| crystal | symmetry | case | functional | remark | result | experiment |
|---|---|---|---|---|---|---|
| orthorhombic FeCu2GeS4 | Pmn21, No. 31 | - | r2SCAN shifted to the HSE06 gap | - | long-wavelength refractive index 2.80; high-frequency relative permittivity 7.86; refractive index at a wavelength of 589 nm 3.58; optical anisotropy Δn in the long-wavelength limit 0.110; birefringence at 589 nm 0.456; optical absorption edge at 1 μm⁻¹ (direct transitions only) 2.08 eV | - |
| hexagonal Ag6YLa2 | P6/mmm, No. 191 | - | DFT-r2SCAN | - | absorptive part of the interband relative permittivity at 0.5 eV 62; absorptive part of the interband relative permittivity at 0.75 eV 48; absorptive part of the interband relative permittivity at 1 eV 39; absorptive part of the interband relative permittivity at 1.25 eV 33; absorptive part of the interband relative permittivity at 1.5 eV 22; absorptive part of the interband relative permittivity at 2 eV 8.4 | - |
| hexagonal RuTc3 | P63/mmc, No. 194 | - | DFT-r2SCAN | - | unscreened intraband plasma energy 7.36 eV; lowest unscreened intraband plasma energy over electric-field directions 6.59 eV; lowest plasmon energy ħω_pl 11.05 eV; fraction of incident sunlight absorbed by an opaque specimen 30 %; daylight transmittance of a 10 nm film 10 %; spectral width of the hyperbolic regime 0.00 eV | - |
| α-As2Te3 | C2/m | - | rev-vdW-DF2 | - | V/N 28.8 Å3/atom | volume 28.47 Å³/atom (diffraction) |
| CaZn2(BO3)2 | P-3 | - | r2SCAN and r2SCAN+rVV10 | - | static relative permittivity 8.9 | - |
| monoclinic H2Cl4 | Cm, No. 8 | - | r2SCAN+rVV10 | - | hole effective mass along the b axis 1.3 m_e; hole eff. mass (2° from a) 30 m_e | - |
| triclinic C26H20Mn2N4O12P2 | P-1, No. 2 | - | r2SCAN+rVV10 | - | shortest H–O distance 0.99 Å; shortest H–C distance 1.08 Å; shortest C–O distance 1.25 Å; shortest N–C distance 1.33 Å; closest C–C contact distance 1.36 Å; shortest P–O distance 1.50 Å | - |
| rhombohedral Al7Au2Sr3 | R-3m, No. 166 | - | DFT-r2SCAN | - | V/N 21.7 Å3/atom | - |
| rhombohedral RhLaH6 | R-3m, No. 166 | - | DFT-r2SCAN | doubtful | electron band mass 0.58 m_e | - |
| tetragonal Hg4MgS5 (001) | I-4m2, No. 119 | a half-occupied layer of Hg termination above S, Hg, S and Mg, from the bulk band edges | r2SCAN+rVV10 | - | conduction band minimum below the vacuum level 5.28 eV | - |
| Sc3RhGa5 | Amm2 | - | DFT-r2SCAN | - | reflectance (λ = 450 nm) 51 %; reflectance (λ = 550 nm) 52 %; reflectance (λ = 633 nm) 53 %; reflectance (λ = 650 nm) 53 % | - |
| tetragonal RuMnYC2 | I-4m2, No. 119 | - | r2SCAN + spin-orbit coupling | - | magnetocrystalline anisotropy energy per unit volume 1.52 MJ/m³; MAE 0.61 meV per magnetic atom; magnetocrystalline anisotropy field μ₀H_A 8.9 T; κ (magnetic hardness) 3.22; upper bound on (BH)_max 37 kJ/m³; spin part of the magnetisation 0.43 T | - |
| monoclinic Zn5Cu6Ge | P2/m, No. 10 | - | DFT-r2SCAN | - | unscreened intraband plasma energy 7.23 eV; lowest unscreened intraband plasma energy over electric-field directions 7.07 eV; lowest plasmon energy ħω_pl 14.00 eV; −Re(ε)/Im(ε) at a wavelength of 633 nm 1.1; fraction of incident sunlight absorbed by an opaque specimen 24 %; daylight transmittance of a 10 nm film 26 % | - |
| P42/mnm TiO2(101) grown on R-3c LaAlO3(0001), coincidence cell 3 | - | - | r2SCAN+rVV10 with HSE06 band edges | - | hole barrier from TiO2 into LaAlO3 0.685 eV; electron barrier from LaAlO3 into TiO2 -1.18 eV | - |
| orthorhombic iron monoaluminide (FeAl) | Imma, No. 74 | (001) facet, 16.3 Å thin film | r2SCAN+rVV10 | - | E_vac − E_F 4.46 eV | - |
| BiTaO4 | Pnna | - | DFT-PBEsol | - | lattice parameter along the a axis 5.655 Å; b lattice parameter 11.76 Å; lattice constant c 4.970 Å; crystallographic density D_x 9.123 g cm⁻³; mean NN distance 1.975 Å | a = 5.638, b = 11.773, c = 4.961 Å (diffraction, on the paper's own axes); BiTaO4 (phase not stated): density 9.149 g/cm³ (from XRD lattice parameters) |
| monoclinic Ba3P2Se8 | P21/c, No. 14 | As_Se center, Wyckoff position 4e at (0.12, 0.55, 0.15) | DD-RSH-CAM | - | (+3/+2) defect level above the top of the valence band 0.09 eV; (+3/+2) defect level below the bottom of the conduction band 2.36 eV; (+2/+1) defect level above the top of the valence band 0.37 eV; (+2/+1) defect level below the bottom of the conduction band 2.08 eV; (+1/0) defect level above the top of the valence band 1.15 eV; (+1/0) defect level below the bottom of the conduction band 1.30 eV | - |
| orthorhombic LiCd9 | Pmmm, No. 47 | - | PET-MAD-S 1.6 (machine-learned potential) | - | shear modulus (VRH average) 6.11 GPa; modulus of elasticity (Hill average) 17.62 GPa; Voigt-Reuss-Hill Poisson ratio ν_VRH 0.442; longitudinal sound velocity v_l (polycrystalline) 2.679 km/s; S-wave velocity of the polycrystalline material 0.867 km/s; Debye characteristic temperature from elastic data 106.8 K | - |
| tetragonal Al2CuIr2NiZr2 | P-4m2, No. 115 | - | DFT-r2SCAN | - | DOS(E_F) (with SOC) 0.34 per eV per atom; E_coh (SOC) 5.69 eV atom⁻¹ | - |
| trigonal CuCaNaF6 | P-31c, No. 163 | - | DFT-r2SCAN | - | calculated smallest direct gap 2.63 eV | - |
| monoclinic Ag3Pt | C2/m, No. 12 | - | DFT-r2SCAN | - | absorptive part of the interband relative permittivity at 0.5 eV 53; absorptive part of the interband relative permittivity at 0.75 eV 26; absorptive part of the interband relative permittivity at 1 eV 15; absorptive part of the interband relative permittivity at 1.25 eV 15; absorptive part of the interband relative permittivity at 1.5 eV 17; absorptive part of the interband relative permittivity at 2 eV 13 | - |
| tetragonal ScY2MgC | P4/mmm, No. 123 | - | PET-MAD-S 1.6 (machine-learned potential) | - | bulk modulus B_0 77 GPa | - |
| orthorhombic PdLa | Cmcm, No. 63 | neutral Va_Pd center, μ_Pd at the Pd-rich limit | DFT-r2SCAN | - | E_f 1.96 eV | - |
| NaLiCoSnO4 | P2/m | - | DFT-PBEsol | - | total magnetic moment per atom 0.38 μB/atom | - |